DFT results

Compound	Symmetry	experiment	Method	Result
MnTiN2	Pnma	-	r2SCAN meta-GGA	largest spin moment within a sphere 3.41 μB; best other order less best altermagnet -70 meV per magnetic atom
U2FeAl20	I-42m	-	r2SCAN meta-GGA	largest spin moment within a sphere 2.09 μB; mean spin splitting in the top 1 eV of filled states 0.038 eV; mean spin splitting in the bottom 1 eV of empty states 0.037 eV; largest spin polarisation of a current 7 %; best other order less best altermagnet 5.8 meV per magnetic atom
Ti2MnCo	Fm-3m	-	r2SCAN meta-GGA	largest spin moment within a sphere 0.81 μB
ScCoGe	Pnma	-	r2SCAN meta-GGA	largest spin moment within a sphere 0.98 μB; best other order less best altermagnet -18 meV per magnetic atom
Fr2WI6	Fm-3m	-	r2SCAN+U+rVV10	largest spin moment within a sphere 1.60 μB
K6Fe2O5	Cm	-	r2SCAN+U	largest spin moment within a sphere 3.23 μB
Ta2Mn3Sn	P6_3/mmc	-	r2SCAN meta-GGA	largest spin moment within a sphere 3.03 μB
La3CoGa3	C2/m	-	r2SCAN meta-GGA	largest spin moment within a sphere 1.54 μB
cupric fluoborate (Cu(BF4)2)	C2/m	-	r2SCAN+rVV10	largest spin moment within a sphere 0.80 μB
dipotassium hexafluororhenate (K2ReF6)	P-3m1	-	r2SCAN meta-GGA	largest spin moment within a sphere 1.47 μB
Ba2LaPuO6	P2_1/c	-	r2SCAN+U	largest spin moment within a sphere 2.80 μB; best other order less best altermagnet -1.9 meV per magnetic atom
Cu3(SeO3)2Cl2	C2/m	-	r2SCAN+U+rVV10	largest spin moment within a sphere 0.69 μB
CoRh2Te2	Ibam	-	r2SCAN meta-GGA	largest spin moment within a sphere 1.13 μB
AgHgBr4	C2/m	-	r2SCAN+rVV10	largest spin moment within a sphere 0.26 μB
MnO2	I4/m	MnO2 (rutile, P42/mnm): ordered moment = 2.34 μB (for Mn, neutron scattering)	r2SCAN+U	largest spin moment within a sphere 2.59 μB; mean spin splitting in the top 1 eV of filled states 0.056 eV; mean spin splitting in the bottom 1 eV of empty states 0.045 eV; best other order less best altermagnet 4.3 meV per magnetic atom
MnPd9Ga2	P4/mmm	-	r2SCAN meta-GGA	largest spin moment within a sphere 4.10 μB